DFT results

NbTaO4 (C2/m) was studied in r2SCAN, where its energy offset between the first and second valence bands equals 0.93 eV.
The H(i)-N(O) complex in theta-alumina was studied in HSE06, where its (2+/0) transition level above the valence band equals 0.76 eV, its (2+/0) transition level below the conduction band equals 5.81 eV, its (0/2-) transition level above the valence band equals 5.80 eV and its (0/2-) transition level below the conduction band equals 0.77 eV.
AuNpO8Te2 (C2/m) was studied in r2SCAN+rVV10, where its E_hull equals 151 meV atom⁻¹, its cohesive energy per atom equals 4.53 eV per atom, its theoretical density equals 7.18 g cm⁻³ and its energy of formation including the spin-orbit interaction equals -1.492 eV per atom.
Within r2SCAN + spin-orbit coupling, holes in YSc3S6 (P21/m) (remark: The undoped crystal's own electrons and holes change the coefficient by 10 μV/K or more up to 10¹⁸ per cm³ at 900 K, and the second set's often at heavier doping and lower temperature too. Those values hang on the gap, and on giving electrons and holes the same relaxation time. r2SCAN usually makes a gap too narrow. HSE06 gives these bands a gap of 1.55 eV) is found to have a max. power factor/τ (T = 300 K) of 4.6 ×10¹⁰ W/(m K² s), a max. power factor/τ (T = 600 K) of 10 ×10¹⁰ W/(m K² s) and a max. power factor/τ (T = 900 K) of 15 ×10¹⁰ W/(m K² s).
Zn4TaTi (F-43m) was studied in r2SCAN (remark: With all its spins parallel, the crystal lies 23 meV per spin above this order in r2SCAN, which is far more than in the model. So its spins don't follow the model, and none of these values can be relied on), where its Weiss constant θ equals 135 K.
Within r2SCAN+U, beta-chromium phosphate is found to have a highest lattice vibrational frequency of 1204 cm⁻¹, a first moment of the normalized phonon density of states of 524 cm⁻¹, a Debye temp. (from avg. phonon frequency) of 1005 K, a max. phononic bandgap width of 152 cm⁻¹, a vibrational energy at 0 K of 97.4 meV atom⁻¹ and a heat capacity per unit mass at constant volume and 298 K of 0.635 J/(g K).
Within r2SCAN, WVGe4(101) (P4/mmm) (9.1 Å film) is found to have a calculated energy band gap of 0.0 eV.
Within r2SCAN+rVV10, K4HBrCl2 (P2/m) is found to have a NN K–H separation of 3.03 Å, a NN K–Cl separation of 3.07 Å and a NN K–Br separation of 3.17 Å.
Ru4Bi3CaO14 (C2) was studied in r2SCAN, where its plasma frequency ωp equals 1.65 eV, its √⟨v_F²⟩ equals 2.46 ×10⁵ m/s, its ρλ equals 47.8 ×10⁻¹⁶ Ω m², its minimum plasma frequency equals 1.22 eV, its maximum plasma energy ħω_p equals 2.11 eV and its resistivity × MFP along the best axis equals 29.0 ×10⁻¹⁶ Ω m².
AgPd14Ni (Amm2) was studied in r2SCAN, where its Ni 3d contribution to N(EF) in states per eV per Ni atom equals 1.00, its Pd 4d contribution to N(EF) in states per eV per Pd atom equals 1.00 and its Ag 4d contribution to N(EF) in states per eV per Ag atom equals 0.11.
Within HSE06, a neutral Rh vacancy (14-fold site) in Rh3In4 (R-3m) (28-atom cell) is found to have a density of states N(E) averaged over approximately EF ± 0.4 eV of 0.391 states/eV per atom.
AlMoFe2 (Fm-3m) was studied in r2SCAN, where its NN Fe–Al separation equals 2.56 Å and its NN Fe–Mo separation equals 2.56 Å.
Within r2SCAN+rVV10, VOF3 (vanadium oxytrifluoride) (P2_1/c) is found to have a mean atomic volume of 13 A^3/atom. Measurements on VOF3 (P21/c) find a volume of 13.02 Å³/atom (183 K, diffraction).
SrTiO3 (100) [Pm-3m] with a CaZn2P2 (10-11) [P-3m1] overlayer was studied in r2SCAN+rVV10, where its work of separation equals 1.19 J/m2, its minimum interfacial distance equals 2.35 Å and its interface dipole equals 0.223 eV.
Within r2SCAN, AgCuSb (F-43m) is found to have a NN Cu–Ag separation of 2.67 Å and a NN Cu–Sb separation of 2.67 Å.
Within r2SCAN, Cs2LiYB6H24 (Fm-3) is found to have a highest lattice vibrational frequency of 2510 cm⁻¹, a highest LO phonon frequency at Γ of 2510 cm⁻¹, a first moment of the normalized phonon density of states of 1043 cm⁻¹, a Debye temp. (from avg. phonon frequency) of 2001 K, a max. phononic bandgap width of 952 cm⁻¹ and a vibrational energy at 0 K of 194.0 meV atom⁻¹.